Reported measurements

By experiment, one obtains for CsCuCl3 (β, hexagonal, P6122, 30 atoms per cell, 400 K) a volume of the unit cell of 827 Å³.

By experiment, one obtains for CaSe (Fm-3m, Z = 4, powder, X-ray diffraction) a volume of the unit cell of 208.7 Å³.

Measurements on MgAl2O4 (spinel, Fd-3m, 56 atoms per cell) yield a volume of the unit cell of 531.8 Å³.

Measurements on KAs (P212121, 16 atoms per cell, 293 K, diffraction) yield a volume of the unit cell of 498 Å³.

By experiment, one obtains for ZnPH7C5N2O3 (P21/c, Z = 4, 293 K, diffraction) a volume of the unit cell of 782 Å³.

Measurements on Na2MgAlF7 (Imm2, 44 atoms per cell, diffraction) yield a volume of the unit cell of 512 Å³.

Measurements on ZnCO3 (smithsonite, R-3c, hexagonal axes, 30 atoms per cell) yield a volume of the unit cell of 282.5 Å³.

Measurements on Cs2U3Te2O14 (P-1, Z = 1, diffraction) yield a volume of the unit cell of 399.5 Å³.

By experiment, one obtains for Fe7Mo6 (D8_5 type, R-3m, hexagonal axes, Z = 3) a volume of the unit cell of 501.8 Å³.

Measurements on HoNi9In2 (YNi9In2 type, P4/mbm, Z = 2) yield a volume of the unit cell of 323.2 Å³.

Measurements on CuAgPO4 (Pbca, Z = 8, diffraction) yield a volume of the unit cell of 673.6 Å³.

By experiment, one obtains for In2O3 (α, corundum, R-3c, hexagonal axes, Z = 6) a volume of the unit cell of 378.3 Å³.

By experiment, one obtains for AlCuYb (τ7, ZrNiAl type, P-62m, Z = 3) a volume of the unit cell of 165.7 Å³.

By experiment, one obtains for SiO2 (β-tridymite, P63/mmc, 12 atoms per cell, 733 K) a volume of the unit cell of 182.8 Å³.

Measurements on Ti6Ni16Ge7 (Mg6Cu16Si7 type, Fm-3m, 116 atoms per cell) yield a volume of the unit cell of 1490 Å³.

Measurements on CoF2 (P42/mnm, Z = 2, 293 K, diffraction) yield a volume of the unit cell of 70.1 Å³.

Measurements on LuAl3 (Pm-3m, Z = 1, powder, X-ray diffraction) yield a volume of the unit cell of 73.61 Å³.

By experiment, one obtains for LiGaGe (hexagonal, P63mc, Z = 2, X-ray diffraction) a volume of the unit cell of 102.1 Å³.

Measurements on Th2Ge (I4/mcm, 12 atoms per cell, x-ray diffraction) yield a volume of the unit cell of 334 Å³.

By experiment, one obtains for Ba4Cl6O (P63mc, Z = 2, X-ray diffraction) a volume of the unit cell of 644.8 Å³.

By experiment, one obtains for Au (P63/mmc, 2 atoms per cell, diffraction) a volume of the unit cell of 35.54 Å³.

By experiment, one obtains for La3WO6Cl3 (P63/m, 26 atoms per cell, single crystal, single-crystal XRD) a volume of the unit cell of 416.1 Å³.

Measurements on RbH2PO4 (H2_2 (KH2PO4 type), I-42d, Z = 4) yield a volume of the unit cell of 418.3 Å³.

Measurements on Zr (cph, P63/mmc, 2 atoms per cell) yield a volume of the unit cell of 46.53 Å³.

By experiment, one obtains for LuMnO3 (hexagonal, P63cm, Z = 6) a volume of the unit cell of 359.5 Å³.

By experiment, one obtains for Sr3UTe4O14 (C2/c, Z = 4, 193 K, diffraction) a volume of the unit cell of 1517 Å³.

Measurements on LaAlO3 (cubic, Pm-3m, 5 atoms per cell, high-temperature phase, above 435 C) yield a volume of the unit cell of 55.31 Å³.

By experiment, one obtains for BaGa2Ge2O8 (P21/c, 52 atoms per cell, diffraction) a volume of the unit cell of 811.9 Å³.

Measurements on OsS2 (pyrite type (C2), Pa-3, Z = 4) yield a volume of the unit cell of 180.4 Å³.

Measurements on Cs2NaDyBr6 (elpasolite (cubic K2NaAlF6 type), Fm-3m, Z = 4, powder X-ray diffraction) yield a volume of the unit cell of 1448 Å³.

By experiment, one obtains for Na2TiCl4 (Pbam, Z = 2, diffraction) a volume of the unit cell of 320.9 Å³.

By experiment, one obtains for CsMnF4 (P4/n, Z = 4, 293 K, diffraction) a volume of the unit cell of 418.9 Å³.